Calculated properties

Compound	Symmetry	Case	Method	Remark	Result	experimental value
scandium cadmium aluminum oxide ScCd3AlO6	R3m	-	GW (G0W0@PBEsol)	-	calculated smallest direct gap 1.878 eV	-
LaFBr2	P63/mmc	keeping the LaFI2 lattice	HSE06+D3	-	calculated smallest direct gap 5.433 eV	-
gamma-H2CdO2	-	+3% (001) biaxial strain, out-of-plane dimension fixed	r2SCAN	-	calculated smallest direct gap 2.366 eV	-
B-tantala(001) slab	C2/c	film thickness 13.4 Å	HSE06	-	calculated smallest direct gap 4.391 eV	bulk Ta2O5 (Amm2): band gap = 4.0 eV (powder, diffuse reflectance)
RbLiGeF6	P312	on the lattice of CsLiGeF6	HSE06	-	calculated smallest direct gap 8.392 eV	-
aluminum tantalum niobium oxide Al2TaNbO8	Immm	-	r2SCAN-L	-	calculated smallest direct gap 1.713 eV	-
Zr3Se5Te	R3	-1.5% equibiaxial strain in (0001)	HSE03	-	calculated smallest direct gap 1.268 eV	-
cesium silver zirconium selenide Cs2Ag2ZrSe4	C222	-	PBEsol	-	calculated smallest direct gap 2.139 eV	-
lutetium silver oxide LuAgO2	P63/mmc	-	HSEsol	-	calculated smallest direct gap 4.064 eV	-
gallium aluminum arsenide GaAl2As3	I-4m2	at p = 3 GPa	PBEsol	-	calculated smallest direct gap 1.365 eV	-
YClBr2	C2/m	+0.75% biaxial strain in the (001) plane	DD-r2SCANH	-	calculated smallest direct gap 7.066 eV	-
Cu2HgSiSeTe3	Cm	-	r2SCAN+SOC	doubtful: the gap is so narrow that the bands may be crossed or inverted	calculated smallest direct gap 0.151 eV	-
NSe2	Im-3	-	rev-vdW-DF2	doubtful: the gap is so narrow that the bands may be crossed or inverted	calculated smallest direct gap 0.178 eV	-
stannite-type Cu2CdSiTe4	-	+3% equibiaxial strain in (110)	HISS+SOC	-	calculated smallest direct gap 1.230 eV; energy relative to the unstrained cell 15.13 meV/atom; mean in-plane stress, positive in tension 2.798 GPa	-
Pb4H6Cl10Si4	P-1	-3.6% strain applied along the [100] axis	B3PW91	-	calculated smallest direct gap 3.352 eV	-
niobium selenide Nb2Se9	C2/c	-	HSE06+D3	-	calculated smallest direct gap 1.648 eV	-
InGaS2Se	Cm	-	r2SCAN+SOC	-	calculated smallest direct gap 0.912 eV	-
indium aluminum nitride InAl2N3	Imm2	+3.6% (001) biaxial strain, out-of-plane dimension fixed	PBEsol	-	calculated smallest direct gap 1.500 eV	-
Si2CN4	Aea2	-	HSE06	-	calculated smallest direct gap 5.864 eV; hole mass (harmonic mean over directions) 1.873 m_e	-
scheelite SrWO4	I41/a	+3% uniaxial strain along [110], other dimensions held	DD-RSH-CAM	-	calculated smallest direct gap 7.795 eV	-
LiSb3O4Br2	Amm2	+2% equibiaxial strain in (100)	HSE06	-	calculated smallest direct gap 3.342 eV; hole mass (harmonic mean over directions) 0.977 m_e; energy relative to the unstrained cell 4.899 meV/atom; mean in-plane stress, positive in tension 2.100 GPa	-
ZnAl2Se4 (zinc aluminum selenide)	P-42m	-	LDA	-	calculated smallest direct gap 2.154 eV	ZnAl2Se4 (I-4): band gap = 3.52 eV (at 13 K, by optical spectroscopy, on a single crystal)
coesite (silica)	C2/c	-1.6% strain applied along the [001] axis	PBEsol	doubtful: a label or description may not fit the structure that was computed	calculated smallest direct gap 5.801 eV	unstrained SiO2 (P42/mnm): optical gap = 8.75 eV (single crystal, 290 K, optical absorption threshold)
Cd3Zn3TeS3Se2	Cm	-	GW (G0W0@r2SCAN)	-	calculated smallest direct gap 1.932 eV	-
Cu2HOCl	P4mm	-	PBE0	-	calculated smallest direct gap 3.161 eV	-
MgLi2GeS4	I-42m	-	DD-r2SCANH	-	calculated smallest direct gap 4.591 eV	-
ordered Mg0.75Hg0.25S	P-43m	at p = 2 GPa	GW (G0W0@PBE)	-	calculated smallest direct gap 3.331 eV	-
BaSr5SSe3Te2	Cm	-2.4% strain applied along the [100] axis	vdW-DF-cx	-	calculated smallest direct gap 1.911 eV	-
LaBi2O4Br	P4/mmm	-1.6% uniaxial strain along [100]	DD-r2SCANH	-	calculated smallest direct gap 3.428 eV	-
RaCd2Sb2	P-3m1	at 4 GPa	HISS+SOC	-	calculated smallest direct gap 0.747 eV	-
Ga2AlPAs2	I-4m2	-	B3PW91	-	calculated smallest direct gap 2.460 eV	-
La6MoO12	R-3	-	GW (G0W0@HSE06)	-	calculated smallest direct gap 4.516 eV	-